Simulation summary

| formula | space group | case | theory | remark | result | lab value |
|---|---|---|---|---|---|---|
| AgAu(OH)$_{2}$ | P1, No. 1 | - | r2SCAN+rVV10 | - | magnetic moment 0.01 μB/atom | - |
| V$_{2}$WS$_{6}$ | C2/m, No. 12 | - | r2SCAN+rVV10 | - | V-projected spin moment magnitude from a calculation with spin-orbit coupling 0.86 μ_B | - |
| h-BN | P6$_{3}$/mmc, No. 194 | sulfur on the nitrogen site (S$_{N}$) | r2SCAN+rVV10 with HSE06 band edges | The perfect crystal gains by a distortion that a defect or a carrier set off in another calculation, so it is probably unstable at 0 K, and these numbers are for the undistorted form | number of unpaired electrons in the +1 charge state 0.00; number of unpaired electrons in the 0 charge state 1; number of unpaired electrons in the -1 charge state 0.00 | - |
| YbFe(OH)$_{2}$Cl$_{2}$ | Cm, No. 8 | - | HSE06 | - | max abs(m) in Fe atomic spheres 3.53 μ_B | - |
| HfTa$_{5}$C$_{6}$ | P4/mmm, No. 123 | boron on the carbon site (B$_{C}$) (site 3 of 4), 1 in 24 | r²SCAN | - | cell length a 3.178 Å; c-axis lattice parameter 13.48 Å; mean dopant-site bond length (CN = 6) 2.263 Å; per-atom volume change ΔV/V$_{0}$ 0.379 % | - |
| ThMgZn | P-62m | - | r²SCAN | - | computed band gap with SOC 0.00 eV | - |
| magnesiochromite (MgCr$_{2}$O$_{4}$) | - | - | r2SCAN, Reuss's bound at 300 K | - | Reuss bulk modulus K$_{R}$ at 300 K (r2SCAN) 182.0 GPa | bulk modulus = 189.6 GPa (with its pressure derivative fixed at 4, by X-ray diffraction, on a single crystal) |
| MoRe$_{2}$B$_{4}$ | Immm, No. 71 | on the lattice of MoMn2B4 | r²SCAN | - | mean distance to the closest neighbouring atom 1.939 Å; average of the 7 shortest interatomic distances from the Re site 2.212 Å | - |
| YGaSi | P6$_{3}$/mmc, No. 194 | - | r²SCAN | - | imaginary part of the interband dielectric function at 0.5 eV 74; imaginary part of the interband dielectric function at 0.75 eV 48; imaginary part of the interband dielectric function at 1 eV 36; imaginary part of the interband dielectric function at 1.25 eV 31; imaginary part of the interband dielectric function at 1.5 eV 29; imaginary part of the interband dielectric function at 2 eV 28 | - |
| CsMgMoF$_{6}$ | Imma, No. 74 | - | HSE06 | - | computed E$_{g}$^dir 4.16 eV | - |
| IrAuZn | P4/nmm, No. 129 | - | r²SCAN | - | reflectivity (450 nm) 59 %; reflectivity (550 nm) 63 %; reflectivity (633 nm) 65 %; reflectivity (650 nm) 65 % | - |
| glassy As$_{0.19}$Sb$_{0.1}$P$_{0.15}$Te$_{0.56}$ | - | - | r2SCAN with HSE06's shift | a learned potential made the glass | refractive index n at λ = 1550 nm 4.683 | - |
| Rb2Pt3S4 | Fmmm | temperature: 300 | r²SCAN | - | LTC in the direction of easiest heat flow at 300 K from the phonon Boltzmann equation at the r2SCAN level 3.49 W/m·K; isotopically pure average lattice thermal conductivity at 300 K (r2SCAN, BTE) 2.24 W/m·K; r2SCAN BTE 4ph share of heat-carrying phonon scattering at T = 300 K 19.8 %; cutoff MFP giving half of the total lattice thermal conductivity at 300 K by the BTE with the r2SCAN meta-GGA 10.5 nm; phononic thermal conductivity κ$_{ph}$ parallel to the crystallographic a axis at 300 K from the BTE at the r2SCAN level 3.49 W/m·K; κ$_{lat}$,b (300 K, BTE, r2SCAN) 2.81 W/m·K | - |
| Tl$_{4}$OIF | P2$_{1}$/m, No. 11 | - | r2SCAN+rVV10 | - | average Bader volume per Tl atom 31.8 Å3; average Bader volume per O atom 15.5 Å3; average Bader volume per I atom 44.8 Å3; average Bader volume per F atom 15.8 Å3 | - |
| RbCuSb$_{2}$Cl$_{8}$ | P$\bar{1}$, No. 2 | - | r2SCAN+rVV10 | - | antimony 5p occupation number per atom 2.0; chlorine 3p occupation number per atom 5.5; centre of gravity of the occupied Cl 3p states with respect to the top of the valence band -3.44 eV | - |
| Y$_{3}$CuGeSe$_{7}$ | P6$_{3}$, No. 173 | - | r²SCAN | - | hole effective mass in the ab plane 0.72 mₑ; m$_{h}$* along c 3.3 mₑ | - |